First-principles data

DFT-HSE06 run on Cs3TiF6 (space group Immm) finished: calculated Eg (direct) = 3.19 eV
HISS run on Cu3Ag (space group P-6m2) finished: DOS within ~0.2 eV of EF = 0.226 states/eV per atom, mean carrier speed at the Fermi energy = 13.73 10⁵ m/s, G_Hill = 36.19 GPa, Young's modulus (Voigt–Reuss–Hill average) = 97.81 GPa, C11 = 169.8 GPa, C12 = 97.23 GPa
GFN1-xTB (tight binding) run on Ga6NP4As (space group P3m1), external pressure of 7.5 GPa finished: cell volume per atom = 19.4 Å³/atom
DFT-r2SCAN run on Sc3TaAl8 (space group R3m) finished: cell volume per atom = 17.2 Å³/atom
r2SCAN+rVV10 run on Co2AlSi2(11-20) deposited on Ta5B6(010) finished: shortest nearest-neighbour distance across the interface = 1.93 Å
r2SCAN+U run on Na2TiCl4(0 1 0) surface (space group Pbam), outermost layer Cl, subsurface Na, from the bulk band edges finished: surface electron affinity = 2.00 eV
r2SCAN+SOC run on AgCuAl3 (space group P-3m1), (11-20) surface, 8.4 Å film (remark: doubtful: it includes the strain energy of another functional's geometry) finished: surface formation energy = 0.90 J/m^2
DFT-r2SCAN run on Ag2Zn3Ga2 (space group C2/m) finished: n(Ga 4p) per atom summed over filled states = 2.5, mean energy of the filled gallium 4p states measured from the Fermi level = -3.92 eV
DFT-r2SCAN run on Hf2(PO4)2(SO4) (space group Cc) finished: K0 = 78 GPa
DFT-HSE06 run on 8H-ZnS (space group P63mc), Al on Zn's site, site 2b at 1/3 2/3 0.38 finished: Ec − ε(+/0) = 0.04 eV [observed: ZnS (phase not stated): defect level below the conduction band 0.074 eV (single crystal, for Al, shallow donor, thermal ionisation energy)]
r2SCAN+U run on Ca3Ti5O12 (space group C2/c) finished: ΔHf = -3.37 eV/atom
DFT-r2SCAN run on YAlO3 (space group Imma) finished: static εr = 22.3 [observed: YAlO3 (Pnma): static permittivity 15.7 (at microwave frequency)]
DFT-r2SCAN run on Ag12Cu4TeBr15 (space group I-43m), (310) surface finished: surface formation energy = 0.18 J/m^2
DFT-r2SCAN run on MnCo5 (space group Cmmm) finished: unscreened plasma energy of the conduction electrons = 6.21 eV, unscreened plasma energy (minimum over polarisation directions) = 5.67 eV, position of the lowest plasmon resonance = 12.00 eV, plasmonic quality factor −ε1/ε2 at 633 nm = 0.36, percentage of solar radiation absorbed by an opaque slab = 34 %, visible light transmittance of a 10 nm film = 21 %
r2SCAN+U run on Pb2CoTeO6 (space group R-3) finished: Néel temperature = 13 K, mean-field critical temperature = 31 K, Curie–Weiss θ = -78 K, energy span of the magnon dispersion = 9.8 meV, maximum spin-wave velocity = 5.9 km/s, spin-wave velocity along the slowest direction = 0.89 km/s [observed: Pb2CoTeO6 (P21/c): Néel temperature 16 K (roughly, from the heat capacity, on a polycrystal)]
rMS-RPBEl run on NbRu4Al3 (space group Cmmm), +0.8% biaxial strain in the (100) plane finished: DOS within ~0.2 eV of EF = 0.447 states/eV per atom